Computed values

According to r2SCAN+rVV10, the (100) surface of NiSi2P3 in Imm2 (5.2 Å film) (remark: doubtful: it includes the strain energy of another functional's geometry) has a surface energy of 1.19 J/m².
According to r2SCAN+rVV10, La2YP3 in P-3m1 has a 5d-projected local density of states at the Fermi level per eV per lanthanum atom of 0.029, a 4f-projected local density of states at the Fermi level per eV per lanthanum atom of 0.011, a 4d-projected local density of states at the Fermi level per eV per yttrium atom of 0.024 and a 3p-projected local density of states at the Fermi level per eV per phosphorus atom of 0.047.
According to r2SCAN with HSE06 band edges, antisite terbium on the rubidium sublattice ($\mathrm{Tb_{Rb}}$) in Rb$_2$TbYO$_4$ in P-3m1 has a number of unpaired electrons outside 4f shells in charge state +2 of 0.00, a number of unpaired electrons outside 4f shells in charge state +1 of 1, a number of unpaired electrons outside 4f shells in charge state 0 of 2 and a number of unpaired electrons outside 4f shells in charge state -1 of 1.
According to HSE06 + SOC, electrons as charge carriers in wolframite InTaO$_4$ has a S (300 K, doping 1e+18 cm⁻³) of -570 μV K⁻¹, a S (300 K, doping 1e+19 cm⁻³) of -373 μV K⁻¹, a S (300 K, doping 1e+20 cm⁻³) of -185 μV K⁻¹ and a S (300 K, doping 1e+21 cm⁻³) of -62 μV K⁻¹.
At the r²SCAN level, SrPd$_2$Au$_4$ in I4/mmm shows a stiffness coefficient c$_{11}$ of 153 GPa, a stiffness coefficient c$_{12}$ of 117 GPa, a stiffness coefficient c$_{13}$ of 77.7 GPa, a stiffness coefficient c$_{33}$ of 192 GPa, a stiffness coefficient c$_{44}$ of 27.9 GPa and a stiffness coefficient c$_{66}$ of 51.8 GPa.
According to r2SCAN + SOC, CaGa$_2$As$_2$ in P6$_3$/mmc (remark: The undoped crystal's own electrons and holes change the coefficient by 10 μV/K or more up to 10¹⁸ per cm³ at 600 K and up to 10¹⁹ at 900 K, and the second set's often at heavier doping and lower temperature too. Those values hang on the gap, and on giving electrons and holes the same relaxation time. r2SCAN usually makes a gap too narrow. HSE06 gives these bands a gap of 0.47 eV) has a conductivity-to-relaxation-time ratio (undoped, a direction, 300 K) of 0.0058 ×10¹⁸ per Ω m s, a conductivity-to-relaxation-time ratio (undoped, a direction, 600 K) of 0.19 ×10¹⁸ per Ω m s, a conductivity-to-relaxation-time ratio (undoped, a direction, 900 K) of 0.84 ×10¹⁸ per Ω m s, a c-axis electrical conductivity per relaxation time σ/τ of the undoped material at 600 K of 0.57 ×10¹⁸ per Ω m s and a c-axis electrical conductivity per relaxation time σ/τ of the undoped material at 900 K of 2.2 ×10¹⁸ per Ω m s.
At the r²SCAN level, Zr$_{12}$AgIn$_3$ in P4/mmm shows a Drude plasma frequency of 3.06 eV, a Fermi velocity v$_F$ (rms) of 2.84 ×10⁵ m/s, a product of resistivity and mean free path of 16.4 ×10⁻¹⁶ Ω m², a minimum plasma frequency of 2.99 eV, a ħω_p (max) of 3.09 eV and a ρλ along the most favorable axis of 15.7 ×10⁻¹⁶ Ω m².
At the r²SCAN level, Sc3NiPd2Ga3 in P-62m shows an unsigned quadrupole coupling constant (QCC) of Ni of 16.5 MHz, a highest ν$_{NQR}$(Ni) of 8.25 MHz, an EFG V$_{zz}$ (Pd) of 16.0 ×10²¹ V/m², a (V$_{xx}$ − V$_{yy}$)/V$_{zz}$ at the Pd site of 0.00, an unsigned quadrupole coupling constant (QCC) of Pd of 255 MHz and a highest ν$_{NQR}$(Pd) of 76.6 MHz.
At the LDA level, FeS in P4/nmm (+1% uniaxial strain along [100]) shows a lowest Γ-point phonon frequency excluding acoustic modes (imaginary reported as negative) of 260.3 cm-1.
According to r2SCAN+rVV10, the 193Ir Mössbauer spectrum of LiAg2IrF8 in P2/m has an Ir Mössbauer shift δ (w.r.t. Ir metal) of -1.55 mm/s.
At the HISS level, a niobium atom occupying a tungsten lattice site ($\mathrm{Nb_{W}}$) in a sheet of WO$_2$F$_2$ (25% Nb) shows an ionisation energy of 10.91 eV.
At the PBEsol+D3(BJ) level, periclase (MgO) shows a G$_{VRH}$ of 136.3 GPa, a polycrystalline Young's modulus (Hill) of 322.1 GPa, an elastic tensor component C$_{11}$ of 329.0 GPa, an elastic tensor component C$_{12}$ of 88.27 GPa, an elastic tensor component C$_{44}$ of 148.1 GPa and a Hill-averaged Poisson ratio of 0.181. Measurements on it find a shear modulus of 128 GPa (recommended reference value G0, fully dense), a Young's modulus of 320 GPa (cubic), a C11 of 289.2 GPa (single crystal, 298 K), a C12 of 95.36 GPa (single crystal, 298 K), a C44 of 155.8 GPa (single crystal, 300 K) and a Poisson's ratio of 0.184 (rock salt, 293 K, Hill average of single-crystal constants, resonance).
According to r2SCAN with HSE06 band edges, antisite lithium on the silicon sublattice ($\mathrm{Li_{Si}}$) in LiSi$_2$N$_3$ in Cmc2$_1$ has an emission linewidth at 300 K for electron capture by the -2 charge state of 0.68 eV.
At the HSE06 level, CeSH in P6$_3$/mmc shows a maximum site-projected spin moment of 0.917 μB.
According to LDA, Hg$_3$ZnSe$_2$Te$_2$ in Amm2 (remark: doubtful: it includes the strain energy of another functional's geometry) has a ΔE$_f$ of -0.23 eV/atom.
According to r2SCAN+rVV10, C$_8$H$_2$Cl$_2$O$_4$Zn in P2$_1$/c has a ΔE$_f$ of -0.56 eV/atom.
According to PBE0, the beryllium–magnesium complex ($\mathrm{Be_{B}}$–$\mathrm{Mg_{B}}$) in h-BN (remark: Be_B–Mg_B(-1) has rearranged away from the named sites) has an E$_b$ (positive = bound) for ($\mathrm{Be_{B}}$-$\mathrm{Mg_{B}}$)$^{-}$ formed from $\mathrm{Be_{B}}^{-}$ + $\mathrm{Mg_{B}}^{0}$ of 0.74 eV.
At the r²SCAN level, Sr-hardystonite (Sr$_2$ZnSi$_2$O$_7$) (at 300 K) shows a cubic anharmonic force as a percentage of the harmonic force at classical thermal displacements of 14, a four-phonon share of heat-carrying phonon scattering in per cent of 10 and a percentage contribution of tunneling to thermal conductivity of 16.
According to r²SCAN, Ca3Pt3Tl2Pb in Amm2 has a ρλ along the worst axis of 24.0 ×10⁻¹⁶ Ω m².
At the r²SCAN level, BiAm$_3$Ru$_4$O$_{14}$ in R-3m shows a 6s-projected local density of states at the Fermi level per eV per bismuth atom of 0.039, a 6p-projected local density of states at the Fermi level per eV per bismuth atom of 0.025, a 6d-projected local density of states at the Fermi level per eV per americium atom of 0.018, a 5f-projected local density of states at the Fermi level per eV per americium atom of 0.44, a 4d-projected local density of states at the Fermi level per eV per ruthenium atom of 0.82 and a 2p-projected local density of states at the Fermi level per eV per oxygen atom of 0.11.
At the r2SCAN+rVV10 level, amorphous Ta67Ge33 oxide (remark: a learned potential made the glass) shows an electronic dielectric constant of 3.73 and a static dielectric constant of 14.1.
According to HSE06, BaReO$_4$F in C2/m has a calculated minimum vertical gap between the valence and conduction bands of 5.53 eV, a calculated E$_g$ (with SOC) of 5.49 eV and a calculated minimum vertical band gap in the presence of SOC of 5.49 eV.
According to r²SCAN, InGa4Al2As7 in R3m (on the lattice of InGa4Al2P7) has a directional harmonic mean hole mass ⟨1/m$_h$*⟩⁻¹ of 0.287 m_e.
According to HSE06, AcScMoO$_6$ in P312 has a calculated minimum vertical gap between the valence and conduction bands of 3.87 eV, a calculated E$_g$ (with SOC) of 3.81 eV and a calculated minimum vertical band gap in the presence of SOC of 3.81 eV.